{"formula": "O6 Sb1 Sr2 Ta1", "sg": "R3", "xc": "HSE06 hybrid DFT", "theoretical smallest direct gap [eV]": 4.42}
{"formula": "Au1 Ba1 La1 Te3", "sg": "Cmcm", "xc": "HSE06 hybrid DFT", "theoretical smallest direct gap [eV]": 1.69}
{"formula": "Au1 Bi2 Li1 Se4", "sg": "C2/c", "xc": "HSE06 hybrid DFT", "theoretical smallest direct gap [eV]": 1.59}
{"formula": "Hf1 K1 N3 Ti1", "sg": "I4mm", "xc": "r2SCAN meta-GGA", "theoretical smallest direct gap [eV]": 1.38}
{"formula": "Li1 Sc1 Te2", "sg": "R-3m", "xc": "HSE06 hybrid DFT", "theoretical smallest direct gap [eV]": 2.07}
{"formula": "Cl1 K1 O3", "sg": "Pnma", "xc": "HSE06 hybrid DFT", "theoretical smallest direct gap [eV]": 7.34, "experimental value": "Cl1 K1 O3 (P21/m): band gap = 8.0 eV (reflection and photoemission yield spectra)"}
{"formula": "As5 Cs3 O9", "sg": "P31m", "xc": "HSE06 hybrid DFT", "theoretical smallest direct gap [eV]": 4.51}
{"formula": "Bi3 K3 Sc2", "sg": "Pmmn", "xc": "HSE06 hybrid DFT", "theoretical smallest direct gap [eV]": 1.31}
{"formula": "Mn2 P1 Rb1 Se1", "sg": "I4mm", "xc": "HSE06 hybrid DFT", "theoretical smallest direct gap [eV]": 1.99}
{"formula": "Ir1 O4 Ta1", "sg": "Imma", "xc": "HSE06 hybrid DFT", "theoretical smallest direct gap [eV]": 1.81}
{"formula": "orthorhombic InS", "xc": "HSE06 hybrid DFT", "theoretical smallest direct gap [eV]": 2.42, "experimental value": "smallest direct gap = 2.44 eV (single crystal, 300 K, optical measurements)"}
{"formula": "S4 Sc1 Ta1", "sg": "P2/c", "xc": "HSE06 hybrid DFT", "theoretical smallest direct gap [eV]": 1.73}
{"formula": "CsSnBrCl2", "sg": "P4/mbm", "xc": "HSE06 hybrid DFT", "theoretical smallest direct gap [eV]": 1.15, "experimental value": "CsSnBrCl2 (alloy, Pm-3m): band gap = 2.42 eV (diffuse reflectance)"}
{"formula": "Bi1 I1 Po1", "sg": "P3m1", "xc": "HSE06 hybrid DFT", "theoretical smallest direct gap [eV]": 1.14}
{"formula": "Hg3W7As2S12", "sg": "P-6", "xc": "HSE06 hybrid DFT", "theoretical smallest direct gap [eV]": 1.63, "density [g/cm^3]": 4.76, "formation energy ΔE_cp relative to the most competing phases [meV/atom]": 30}
{"formula": "Mo1 O6 Sr3", "sg": "P-1", "xc": "HSE06 hybrid DFT", "theoretical smallest direct gap [eV]": 3.46}